Calculated properties

formula & space group & case & measured & functional & remark & result \\
\hline
MgZr2Au3 & P4/mmm & - & - & HISS & - & V/N 19 Å3/atom \\
Ba2 N3 W1 & P$\bar{1}$, No. 2 & - & - & DFT-r2SCAN & - & conduction-band Fröhlich electron–phonon coupling constant 1.82; electron polaron binding energy E$_p$ 57 meV; polaron effective mass m*$_p$ (electron) 0.97 mₑ; mean LO phonon frequency ω$_{LO}$ 30 meV \\
Ir1 Pt3 S8 & R$\bar{3}$m, No. 166 & - & - & r2SCAN+rVV10 & - & real part ε$_1$ of the complex permittivity for 633 nm light 14; imaginary part of the dielectric constant at a wavelength of 633 nm 6.5 \\
ordered Zr$_{0.5}$Ti$_{0.5}$Co & P4$_2$/mmc, No. 131 & - & - & EAM (force field) & - & V/N 15 Å3/atom \\
ordered Ba$_{0.5}$Sr$_{1.5}$Cu$_2$O$_3$ & P1, No. 1 & - & - & MACE-MPA-0+D3(BJ) (machine-learned potential) & - & polycrystalline transverse sound velocity 2.048 km/s; elastic-constant Debye temperature T$_D$ 256.8 K \\
Ag1 Br6 Cl2 Pb3 & C2/m, No. 12 & - & - & r2SCAN+rVV10 & - & total magnetic moment per atom 0.1 Bohr magnetons per atom \\
Im$\bar{3}$m Mo(110)/I$\bar{4}$2d CuGaS$_2$(101) junction & - & - & - & r2SCAN+rVV10 & this method failed a lab check: work of separation & work of separation 2.30 J/m2 \\
Pd7 Ti1 & I4/mmm, No. 139 & -1.2% biaxial strain in the (100) plane & - & PET-OMAD-S (machine-learned potential) & - & energy difference ΔE with respect to the unstrained lattice 2.746 meV atom⁻¹; mean in-plane stress σ$_∥$ (positive = tensile) -2.579 GPa \\
CaRh6Sn3Si & P-6m2 & - & - & DFT-r2SCAN & - & average Bader volume of Ca 13.6 Å3; average Bader volume of Rh 18.2 Å3; average Bader volume of Sn 18.8 Å3; average Bader volume of Si 9.6 Å3 \\
RbAgMnCl4 & P21/m & - & - & r2SCAN+U+rVV10 & - & formation energy relative to the convex hull 73 meV atom⁻¹; crystal density 3.47 g/cc \\
F11 Sr1 Zr2 & Ibam, No. 72 & - & - & DFT-HSE06 & - & theoretical energy gap for one spin direction 8.48 eV \\
Al2 Br8 Ni1 & C2/c, No. 15 & - & - & r2SCAN+U+rVV10 & - & V/N 29 Å3/atom \\
Cr1 Mn2 Te3 & Ibam, No. 72 & (121) face & - & DFT-r2SCAN & - & γ$_{surf}$ 0.3 J/m2 \\
Sc5Ti2B8C2H2 & R-3m & - & - & DFT-r2SCAN & - & area-averaged γ of the equilibrium crystal shape (ECS) 1.04 J/m2; percentage area of the main crystallographic form in the equilibrium habit 70 %; equilibrium morphology flatness 4.78; elongation ratio of the Wulff shape 1; Wadell sphericity of the Wulff polyhedron 0.62; formation energy at a particle size of 5 nm -0.754 eV/atom \\
CuAl2VN4 & I-42m & - & - & DFT-r2SCAN & - & V/N 11 Å3/atom \\
Cu1 O6 Sc3 & P$\bar{1}$, No. 2 & +3% biaxial strain in the (010) plane & - & DFT (LDA) & - & energy difference ΔE with respect to the unstrained lattice 20.12 meV atom⁻¹; mean in-plane stress σ$_∥$ (positive = tensile) 9.888 GPa \\
AgV2(PO4)(P2O7) & C2/c & - & - & r2SCAN+U & - & width of the fully spin-polarized energy window below the VBM 1.03 eV; opposite-spin CBM relative to the overall CBM 1.23 eV \\
Se2 Zr1 & R$\bar{3}$m, No. 166 & - & Se2 Zr1 (P-3m1): smallest direct gap = 1.61 eV & DD-PBE0 & - & theoretical min. direct gap 1.546 eV \\
hexagonal close-packed Al & - & +1.6% uniaxial strain along [0001] & - & DFT-PBEsol & - & softest optical mode frequency at q = 0 (negative if unstable) 138.2 cm-1 \\
AuSeO3 & P-1 & - & - & DFT-HSE06 & - & theoretical energy band gap 2.6 eV \\
Ba2 P1 & P$\bar{3}$m1, No. 164 & - & - & r2SCAN+rVV10 & - & shortest Ba–P distance 3.17 Å \\
B1 Cl1 F10 & P4/n, No. 85 & - & - & diffusion Monte Carlo on cohesion (with LDA's fixed nodes, against r2SCAN) & - & DMC correction to the cohesive energy -0.13 eV/atom \\
AgAuCl4 & C2/c & - & - & r2SCAN+rVV10 & - & shortest Au–Cl distance 2.31 Å; shortest Ag–Cl distance 2.68 Å \\
ordered Mg$_{0.2}$Cd$_{0.8}$S & I$\bar{4}$m2, No. 119 & substitutional selenium impurity at the sulfur site (site 2 of 3), 1 in 15 & - & r2SCANh & - & theoretical largest spacing between adjacent energy levels near the Fermi level 2.367 eV; theoretical ε(lowest unoccupied) − ε(highest occupied) 2.367 eV \\
half-Heusler MgCuSb & - & - & - & DFT-r2SCAN & - & formation energy -0.3 eV/atom \\
Pb5 Se2 Sn2 Te5 & Cm, No. 8 & substitutional lithium impurity at the lead site (site 2 of 5), 1 in 15 & - & DFT-PBEsol & - & ΔE$_{sub}$ -0.5 eV \\
Ba3Co3(TeO6)(PO4)2 & P321 & - & - & r2SCAN+U and HSE06 & - & vibrational frequency with the highest IR intensity 989 cm-1; IR intensity of the most intense mode 2469 km/mol; summed IR intensity ΣI_IR 14224 km/mol; max. polar LO freq. 1097 cm-1 \\
O3 Rb2 Sn2 & R$\bar{3}$m, No. 166 & - & - & r2SCAN+rVV10 & - & modulus of rigidity 24 GPa; Young's modulus 59 GPa \\
Al1 Ga2 Pd5 & Pbam, No. 55 & - & - & DFT-r2SCAN & - & electronic density of states at the Fermi level N(E$_F$) 0.36 per eV per atom \\
BeZnGe2As4 & I-42m & Al on Zn's site, in the growth that favours it most & - & r2SCAN with HSE06 band edges & - & formation energy at the VBM for charge state +1 -0.21 eV; formation energy at the VBM for charge state 0 0.24 eV \\
Ba4 Na2 O11 Tc2 & Amm2, No. 38 & - & - & DFT-r2SCAN & - & VB effective density of states at 300 K 1.7e+20 cm^-3; valence-band separation E$_{v1}$ − E$_{v2}$ within the VBM spin channel 0.05 eV; energy offset to the valence-band maximum of the other spin channel 1.68 eV \\
C$_{13}$H$_{16}$Br$_2$Zr & P$\bar{1}$, No. 2 & - & - & r2SCAN+rVV10 & - & density of states effective mass for electrons 8.2 mₑ; effective density of states at the conduction band edge at 300 K 5.9e+20 cm^-3; ΔE to next CB 0.00 eV; m$_h$* 7.5 mₑ; m$_{dh}$* 5.5 mₑ; VB effective density of states at 300 K 3.3e+20 cm^-3 \\